Formula; Symmetry; Case; Theory; Remark; Result; observed
triclinic RbPoO2(OH); P-1; -; r²SCAN; -; energy of formation -1.29 eV per atom; -
La6CoRuIn2; Fm-3m; -; r²SCAN; -; volume 31.1 Å³ per atom; -
P63/mmc Zr(10-10) on Fm-3m MgO(100), fit 2; -; -; r2SCAN+rVV10; this method failed a lab check: work of separation; work of separation 1.20 J/m²; -
delafossite AgAlO2; R-3m; -; LDA; -; calculated band gap 1.61 eV; band gap = 3.2 eV (3-layer polytype, powder, diffuse reflectance)
tetragonal Mg4ZrPt5; P4/mmm; -; r²SCAN; -; "field gradient Vzz (Zr) -4.37 ×10²¹ V/m²; field gradient's asymmetry (Zr) 0.00; quadrupole coupling size (Zr) 18.6 MHz; highest NQR line (Zr) 5.58 MHz"; -
orthorhombic K2SiP2; Ibam; -; vdW-DF3-opt1; -; calculated band gap 1.17 eV; -
Cu3As0.5Fe0.5S4; I-42m; random substitutional alloy; r²SCAN; -; volume 17.9 Å³ per atom; -
V3B2(110) covered by Ta2Si(101); -; -; r2SCAN+rVV10; -; "work of separation 5.26 J/m²; shortest distance across 2.10 Å; contact potential -1.29 eV"; -